Calculated properties

rhombohedral Sr3Mg7Zn2 (R-3m, No. 166); r2SCAN meta-GGA; volume: 27.6 Å3/atom
cubic Li2AuI (Fm-3m, No. 225); r2SCAN meta-GGA; volume: 22.0 Å3/atom
rhombohedral NaYbS2 (R-3m, No. 166); r²SCAN+D4; volume: 21.7 Å3/atom; vs experiment: volume = 21.68 Å³/atom (293 K, diffraction)
trigonal Hf2VSe3Te3 (P3m1, No. 156); r²SCAN+rVV10; volume: 26.5 Å3/atom
tetragonal La4Bi3Br (I4/mmm, No. 139); r²SCAN+rVV10; volume: 34.7 Å3/atom
InGaAl8As4P6 (Pm); GFN1-xTB (tight binding); volume: 21.9 Å3/atom
tetragonal NS2 (P42nm, No. 102), under 4 GPa pressure; r²SCAN+D3(BJ); volume: 16.5 Å3/atom
Ca3C3Se (P1); r2SCAN meta-GGA; volume: 18.2 Å3/atom
tetragonal Y4Se7 (P-4b2, No. 117); optB86b-vdW; volume: 23.9 Å3/atom
orthorhombic RuNiCu (Imm2, No. 44), under 7.5 GPa pressure; r2SCAN meta-GGA; volume: 11.6 Å3/atom
monoclinic Sr2Pr3Nb3O14 (C2, No. 5); r2SCAN meta-GGA; volume: 14.4 Å3/atom
Ca2PdAu3In2 (P3m1), +1% biaxial strain in the (0001) plane; r2SCAN meta-GGA; volume: 22.0 Å3/atom
triclinic Sc7IrMo12O48 (P1, No. 1); r2SCAN meta-GGA; volume: 17.9 Å3/atom
trigonal FeGa2S4; r²SCAN+rVV10; volume: 19.9 Å3/atom; vs experiment: volume = 19.91 Å³/atom (diffraction)
hexagonal Mo4CuGeC2 (P-6m2, No. 187); HSE06 hybrid DFT; volume: 12.9 Å3/atom
Y12Co6Ga (Im-3); r2SCAN meta-GGA; volume: 23.9 Å3/atom